DD-RSH-CAM with spin-orbit coupling run on strontium dioxide (No. 5) finished: calculated band gap = 3.27 eV
r2SCAN run on Fe3Co3Zn2 (R-3m) finished: density = 8.33 g/cm³, cohesive energy = 3.96 eV/atom, states at Fermi level = 0.542 per eV per atom
TASK run on CrO2 (R3m), on the lattice of MoO2 finished: calculated band gap = 0.00 eV
r2SCAN run on zinc telluride (No. 216) finished: magnetic moment = 0.00 μB per atom
optB86b-vdW+SOC run on MnRu2Bi (Fm-3m) finished: magnetic moment = 1.01 μB per atom
HSE06 run on BiInS3 (P21/m) finished: calculated band gap = 1.96 eV; vs experiment: BiInS3 (Pnma): band gap = 1.3 eV (film, 500 nm, optical absorption)
r2SCAN run on Pt3AuSn6 (R-3m) finished: absorption of a small sphere in water (400 to 700 nm) = 13 μm²/μm³, absorption of a small sphere in water (700 to 1350 nm) = 4.0 μm²/μm³
r2SCAN run on Zr3Ru2Cu (P4/mmm) finished: field gradient Vzz (Ru) = -0.14 ×10²¹ V/m², field gradient's asymmetry (Ru) = 0.00, quadrupole coupling size (Ru) = 1.56 MHz, highest NQR line (Ru) = 0.469 MHz, field gradient Vzz (Cu) = 1.05 ×10²¹ V/m², field gradient's asymmetry (Cu) = 0.00
r2SCAN run on Sc2Ba9Si6O24 (No. 148) finished: formation energy = -3.33 eV per atom
r2SCAN run on Y4Co7Si6 (Im-3m) finished: magnetic moment = 0.03 μB per atom
HSE06 run on NiCuSbS3 (No. 19), antimony self-interstitial (remark: further charges may be stable) finished: transition level above valence band (+1/0) = 0.58 eV, transition level below conduction band (+1/0) = 0.84 eV
strained cells' stresses (r²SCAN) run on ZrBaN2 (No. 129), temperature: 300, bands: hse06, carriers: electrons, doping: 19 finished: longitudinal modulus, as AMSET was given it = 164 GPa